DFT results

Sc2Hf2N2S3 in R-3m / r²SCAN / theoretical band gap: 0.00 eV
Ba2AuSb (barium gold antimonide) in Fm-3m / HSE / theoretical band gap: 0.98 eV
Mo2SSe3, freestanding sheet / HSE06@PBE / theoretical band gap: 2.11 eV
Ga2AlNAs2(0 1 0) surface in Imm2, 7.7 Å thick layer / GGA-PBE / theoretical band gap: 0.16 eV
Ruddlesden–Popper Cs2SnI4 / r²SCAN+rVV10 / theoretical band gap: 0.94 eV
GaAl2Sb3 in P3m1, (11-20) surface, 4.4 Å film / GGA-PBE / theoretical band gap: 1.29 eV
Cs2PdClF3 in Amm2 / r²SCAN+rVV10 / theoretical band gap: 2.21 eV
hafnium germanate (HfGeO4) in I41md / HSE06@PBE / theoretical band gap: 3.72 eV
potassium plumbate (K2PbO3) in Cmc21 / HSE / theoretical band gap: 2.78 eV
ThTe in P-6m2 / r²SCAN+rVV10 / theoretical band gap: 0.00 eV
Ra3SnSe3S in Cmc21 / r²SCAN+rVV10 / theoretical band gap: 2.36 eV
Bi2In2Te2Se3 in R-3m / optB86b-vdW / theoretical band gap: 0.00 eV
Mn2CoPd in P4/mmm, (110) surface, 4.1 Å film / r²SCAN / theoretical band gap: 0.00 eV
RuOsIr2 intermetallic in R-3 / r²SCAN / theoretical band gap: 0.00 eV
EuYScZrO6 in P21 / r²SCAN / theoretical band gap: 0.74 eV
Zn2SnSiO6 in R3 / PW91 / theoretical band gap: 2.50 eV
TlTaSBr4 in C2 / HSE / theoretical band gap: 2.75 eV
PdSb2 in Pnnm / r²SCAN / theoretical band gap: 0.00 eV; vs experiment: PdSb2 (Pa-3): band gap 0 eV (a metal, no gap)
Na2CuFe2O6 (sodium copper iron oxide) in C2 / r²SCAN / theoretical band gap: 0.24 eV
IF7 in Pmn21 / r²SCAN+rVV10 / theoretical band gap: 2.66 eV
HfSeS in P3m1, 1 + 1 superlattice / r²SCAN+rVV10 / theoretical band gap: 1.03 eV
Pb2P2Se6 in P21/c / r²SCAN+rVV10 / theoretical band gap: 1.91 eV; vs experiment: band gap 1.88 eV (monoclinic, indirect)
3C-gallium(III) phosphide / GGA-PBE / theoretical band gap: 1.48 eV; vs experiment: band gap 2.34 eV (zinc blende, 10 K)
Rb2Hg3PbBi4 in P4mm / r²SCAN / theoretical band gap: 0.00 eV
barium chloroiodide (BaICl) in Pnma / DD-r²SCANH with spin-orbit coupling / theoretical band gap: 5.58 eV
RbTaSe3 (rubidium tantalum selenide) in Cm, spin-restricted / r²SCAN+rVV10 / theoretical band gap: 0.26 eV
InGa3Se6 (indium gallium selenide) in P1 / r²SCAN / theoretical band gap: 1.45 eV
BaAl2O(BO3)2 in R32 / DD-RSH-CAM with spin-orbit coupling / theoretical band gap: 9.24 eV; vs experiment: optical gap 6.19 eV
Cs2PbCl6 in Fm-3m, -2.4% biaxial strain in the (001) plane / HSE / theoretical band gap: 2.38 eV
cesium hydride (CsH) in P63/mmc / DD-RSH-CAM with spin-orbit coupling / theoretical band gap: 4.46 eV; vs experiment: CsH (Fm-3m): band gap 4.4 eV (at zero pressure)
GaAlN2 (gallium aluminum nitride) in R3m / GGA-PBEsol / theoretical band gap: 2.64 eV
Tl3SbO3 in P-3 / HSE / theoretical band gap: 1.50 eV